{"compound": "Ca3InP3", "space_group": "Pnma", "system": "In vacancy defect", "method": "r2SCAN with HSE06 band edges", "remark": "further charges may be stable", "no. of unpaired electrons for defect charge +3": 0.00, "no. of unpaired electrons for defect charge +1": 0.00, "no. of unpaired electrons for defect charge -2": 1, "no. of unpaired electrons for defect charge -3": 0.00}
{"compound": "Sc4Ag3Al", "space_group": "P4/mmm", "method": "r2SCAN", "modulus of rigidity [GPa]": 36.4, "E [GPa]": 96.0, "Poisson ratio": 0.32, "ρ_calc [g/cm³]": 5.56, "hydrostatic bulk modulus [GPa]": 87.2, "A_U": 1.7}
{"compound": "PrHI2", "space_group": "R3m", "method": "r2SCAN+rVV10", "VB1–VB2 splitting [eV]": 0.40}
{"compound": "Ba2GaMoO6", "space_group": "I4/mmm", "method": "r2SCAN+U", "bulk modulus K [GPa]": 163}
{"compound": "NaAgPb2I6", "space_group": "R3", "method": "r2SCAN+rVV10", "distance to the convex hull [meV atom⁻¹]": 36, "cohesive energy (E_coh) [eV per atom]": 2.67, "ρ_calc [g/cm³]": 5.62, "DFT+SOC formation energy [eV per atom]": -0.693}
{"compound": "D023 Pd3In", "method": "HSEsol+SOC", "V/N [A^3/atom]": 15.5}
{"compound": "BaCu2Sn2", "space_group": "C2/m", "method": "r2SCAN", "computed bandgap energy [eV]": 0.00}
{"compound": "GaSb/In0.3125Ga0.6875As0.375Sb0.625 interface, coherently strained to (001)-oriented Al0.3125Ga0.6875Sb", "method": "HSE06 + spin-orbit coupling", "band offset CBM(In0.3125Ga0.6875As0.375Sb0.625) − CBM(GaSb) [eV]": -0.416, "computed band gap of GaSb [eV]": 0.557}
{"compound": "Sn3Si3C4Ge2", "space_group": "P3m1", "system": "at 2 GPa", "method": "HSE06", "computed bandgap energy [eV]": 0.00}
{"compound": "GdNiB5O10", "space_group": "P2_1/c", "method": "r2SCAN+U", "elastic stiffness constant C11 [GPa]": 230, "elastic stiffness constant C12 [GPa]": 112, "elastic stiffness constant C13 [GPa]": 138, "elastic stiffness constant C22 [GPa]": 284, "elastic stiffness constant C23 [GPa]": 126, "elastic stiffness constant C33 [GPa]": 291}
{"compound": "α-TiNBr", "method": "rev-vdW-DF2", "V/N [A^3/atom]": 18.4, "measured": "volume = 18.26 Å³/atom (diffraction)"}
{"compound": "ScRhBi", "space_group": "F-43m", "method": "r2SCAN", "unscreened Drude plasma frequency ħω_p [eV]": 4.37, "energy of the lowest-lying plasmon [eV]": 1.28, "spectral width of the transmission window above the plasmon [eV]": 0.00, "solar absorptivity of the opaque material [%]": 54, "luminous transmittance of a 10 nm thick film [%]": 30, "mean interband ε″ (800–2500 nm)": 5.0}